DFT results

HSE06 predicts that Cu3AgGa2Al2Te8 (space group #5) has an a-axis length of 8.565 Å, a lattice parameter b of 12.41 Å, a c-axis lattice parameter of 8.569 Å, a density of 5.518 g/cm³, an average nearest-neighbour interatomic distance of 2.615 Å and an angle between the a and c axes of the conventional cell of 90.00 °.
r2SCAN+rVV10 predicts that ordered SnZnTe0.5S0.5Se (space group #156) has an a-axis length of 3.999 Å, a c-axis lattice parameter of 15.98 Å, a density of 5.147 g/cm³, an average nearest-neighbour interatomic distance of 2.568 Å, a d_min(Se–first shell) of 2.724 Å and a longest Se bond length in the first coordination shell of 2.730 Å.
r2SCAN predicts that Hf5Ru4In intermetallic (space group #123) has an a-axis length of 3.189 Å, a c-axis lattice parameter of 17.63 Å, a density of 13.07 g/cm³, an average nearest-neighbour interatomic distance of 2.825 Å and a shortest interatomic distance of 2.780 Å.
r2SCAN gives Ga4AlN2As3 (space group R3m) (at 10 GPa) an a-axis length of 3.555 Å, a c-axis lattice parameter of 44.53 Å, a density of 5.711 g/cm³ and an average nearest-neighbour interatomic distance of 2.125 Å.
vdW-DF3-opt2 gives molybdenum sesquisulfide (space group #11) an a-axis length of 6.096 Å, a lattice parameter b of 3.185 Å, a c-axis lattice parameter of 8.603 Å and a beta of 102.54 °.
HSE06 gives Zr substituting for Hf (10-fold site) in HfNiSi (space group R-3m) (25% Zr) an a-axis length of 4.089 Å, an average distance from the dopant site to its 10 nearest neighbors of 2.727 Å and an atomic volume change ΔΩ/Ω_0 of 0.329 %.
r2SCAN0 predicts that melilite-type Ca2ZnSi2O7 has an a-axis length of 7.779 Å and a c-axis lattice parameter of 4.975 Å. Measurements on it find a = 7.87, c = 5.01 Å (melilite, 298 K, X-ray diffraction).
r2SCAN gives HfZr2Zn3 (space group P4/mmm) an a-axis length of 3.302 Å, a c-axis lattice parameter of 9.951 Å, a density of 8.525 g/cm³ and an average nearest-neighbour interatomic distance of 2.853 Å.
r2SCAN gives Pt8AgAu intermetallic (space group #10) an a-axis length of 4.821 Å, a lattice parameter b of 2.776 Å, a c-axis lattice parameter of 11.79 Å, a density of 19.82 g/cm³, an average nearest-neighbour interatomic distance of 2.776 Å and an angle between the a and c axes of the conventional cell of 97.93 °.
r2SCAN gives PbSi6CGe6 (space group #8) ((001) in-plane biaxial strain of +1%) an a-axis length of 16.97 Å, a lattice parameter b of 3.882 Å, a c-axis lattice parameter of 9.512 Å, a density of 4.722 g/cm³, an average nearest-neighbour interatomic distance of 2.297 Å and a d_min(Si–first shell) of 1.939 Å.
r2SCAN predicts that the point defect P_Ga in chalcopyrite copper gallium sulfide (space group #122) (1-in-8 replacement) has an a-axis length of 5.309 Å, a c-axis lattice parameter of 10.60 Å, an average distance from the dopant site to its 4 nearest neighbors of 2.385 Å and an atomic volume change ΔΩ/Ω_0 of 0.424 %.
r2SCAN predicts that Sc2Co3Ga intermetallic (space group #166) (under uniaxial strain of +0.5% in the [1-100] direction) has an a-axis length of 5.022 Å, a c-axis lattice parameter of 11.48 Å, a density of 6.705 g/cm³, an average nearest-neighbour interatomic distance of 2.529 Å, a d_min(Ga–first shell) of 2.399 Å and a longest Ga bond length in the first coordination shell of 2.399 Å.
r2SCAN0 gives hcp holmium an a-axis length of 3.591 Å and a c-axis lattice parameter of 5.806 Å. When it is measured, a = 3.58, c = 5.62 Å (293 K).
r2SCAN+D3(BJ) gives Ti substituting for W (site 2 of 2) in WMoS3Se (space group P-6m2) (1 in 6) an a-axis length of 3.216 Å, a c-axis lattice parameter of 24.91 Å, an average distance from the dopant site to its 6 nearest neighbors of 2.423 Å and an atomic volume change ΔΩ/Ω_0 of 0.334 %.
r2SCAN gives 8H-zinc sulfide ((11-20) in-plane biaxial strain of +0.8%) an a-axis length of 3.827 Å, a c-axis lattice parameter of 25.11 Å, a density of 4.094 g/cm³, an average nearest-neighbour interatomic distance of 2.339 Å, a d_min(Zn–first shell) of 2.338 Å and a longest Zn bond length in the first coordination shell of 2.349 Å. Measurements on unstrained ZnS (8H, P63mc) find a = 3.82, c = 24.96 Å. Measurements on unstrained ZnS (wurtzite, P63mc) find a density of 4.03 g/cm³.
HSE06+D3 gives monoclinic thallium gallium diselenide (remark: D3 may have made this false; it relaxed far from the starting structure) an a-axis length of 10.814 Å, a lattice parameter b of 10.723 Å, a c-axis lattice parameter of 15.969 Å and a beta of 103.82 °. As measured, TlGaSe2 (C2/c) has a = 10.772, b = 10.771, c = 15.636 Å (monoclinic layered, literature crystal structure, on the paper's own axes).
r2SCAN predicts that Pb2FeTaO6 (space group Pmm2) (+1% uniaxial strain along [001]) (remark: not the ground state) has an a-axis length of 3.951 Å, a lattice parameter b of 8.020 Å, a c-axis lattice parameter of 4.174 Å, a density of 9.380 g/cm³, an average nearest-neighbour interatomic distance of 2.017 Å and a d_min(Pb–first shell) of 2.382 Å.
r2SCAN gives YAgHfS4 (yttrium silver hafnium sulfide) (space group #74) an a-axis length of 7.558 Å, a lattice parameter b of 7.888 Å and a c-axis lattice parameter of 11.01 Å.
HSE06 gives the point defect Co_Ti in geikielite (magnesium titanate) (1-in-8 replacement) an a-axis length of 5.038 Å, a c-axis lattice parameter of 13.86 Å, an average distance from the dopant site to its 6 nearest neighbors of 1.976 Å and an atomic volume change ΔΩ/Ω_0 of -0.235 %.
r2SCAN gives Ir7Pt intermetallic (space group #42) (under uniaxial strain of -1.5% in the [001] direction) an a-axis length of 5.489 Å, a lattice parameter b of 8.989 Å, a c-axis lattice parameter of 9.332 Å, a density of 22.23 g/cm³, an average nearest-neighbour interatomic distance of 2.700 Å and a d_min(Pt–first shell) of 2.705 Å.
PBEsol gives HNiOCl (space group #8) (parallel (FM) spin order) an a-axis length of 5.617 Å, a lattice parameter b of 3.243 Å, a c-axis lattice parameter of 5.813 Å, a density of 3.686 g/cm³ and an average nearest-neighbour interatomic distance of 1.564 Å. Measurements on HNiOCl (C19 type, hexagonal 6-layer cell, R-3m) find a density of 3.57 g/cm³ (293 K, displacement in decalin).
r2SCAN gives the point defect Pb_Al in Fe2AlB2 (iron aluminum boride) (space group #127) (1-in-6 replacement) an a-axis length of 5.625 Å, a c-axis lattice parameter of 2.902 Å, an average distance from the dopant site to its 14 nearest neighbors of 2.603 Å and an atomic volume change ΔΩ/Ω_0 of 4.348 %.
r2SCAN gives K4SeSO6 (space group #156) an a-axis length of 6.047 Å, a c-axis lattice parameter of 6.971 Å, a density of 2.734 g/cm³, an average nearest-neighbour interatomic distance of 2.023 Å, a d_min(O–first shell) of 1.532 Å and a longest O bond length in the first coordination shell of 1.691 Å.
revPBE+D3 predicts that K2CuGa3Se6 (space group C2/c) has an a-axis length of 10.935 Å, a lattice parameter b of 10.954 Å, a c-axis lattice parameter of 20.780 Å and a beta of 97.63 °.
r2SCAN predicts that ilmenite-type CuVO3 (space group #148) has an a-axis length of 4.935 Å, a c-axis lattice parameter of 14.06 Å, a density of 5.457 g/cm³, an average nearest-neighbour interatomic distance of 1.830 Å and a mean nearest-neighbour (NN) distance of vanadium for a coordination number of 3 of 1.781 Å.
PBEsol gives CsCl-type cobalt monosilicide (under uniaxial strain of -0.5% in the [111] direction) an a-axis length of 2.752 Å, a density of 6.936 g/cm³, an average nearest-neighbour interatomic distance of 2.372 Å, a d_min(Co–first shell) of 2.372 Å, a longest Co bond length in the first coordination shell of 2.387 Å and an average lateral strain of 0.179 %. In the lab, unstrained CoSi (B20, P213) shows a density of 6.5 g/cm³.
r2SCAN predicts that FrLiZnPo2 (space group #119) has an a-axis length of 4.627 Å, a c-axis lattice parameter of 16.28 Å, a density of 6.798 g/cm³, an average nearest-neighbour interatomic distance of 3.081 Å and a mean nearest-neighbour (NN) distance of zinc for a coordination number of 4 of 2.831 Å.
r2SCAN gives the point defect P_Se (3-fold site) in TlHfSe2Cl (space group #11) (1-in-16 replacement) an a-axis length of 8.649 Å, a lattice parameter b of 3.850 Å, a c-axis lattice parameter of 8.961 Å, an average distance from the dopant site to its 3 nearest neighbors of 2.596 Å and an atomic volume change ΔΩ/Ω_0 of -0.918 %.
r2SCAN gives rock-salt SrO (space group Fm-3m) an a-axis length of 5.170 Å, a density of 4.982 g/cm³, an average nearest-neighbour interatomic distance of 2.585 Å and a shortest interatomic distance involving Sr of 2.585 Å. Experiment gives it a = 5.16 Å (rocksalt, 298 K) and a density of 5.009 g/cm³ (rock salt, polycrystal).
SCAN gives Cs2NaBiCl6 (space group Fm-3m) an a-axis length of 10.819 Å. Experimentally, it has a = 10.839 Å (cubic double perovskite, single crystal, 300 K, X-ray diffraction).
r2SCAN predicts that Mg2ZnO3 (magnesium zinc oxide) (space group #123) has an a-axis length of 2.988 Å and a c-axis lattice parameter of 12.67 Å.
HSE06 predicts that Cs3TaSe4 (cesium tantalum selenide) (space group #121) (external pressure of 1.5 GPa) has an a-axis length of 7.437 Å, a c-axis lattice parameter of 13.50 Å, a density of 3.982 g/cm³, an average nearest-neighbour interatomic distance of 2.780 Å, a d_min(Ta–first shell) of 2.381 Å and a longest Ta bond length in the first coordination shell of 2.381 Å.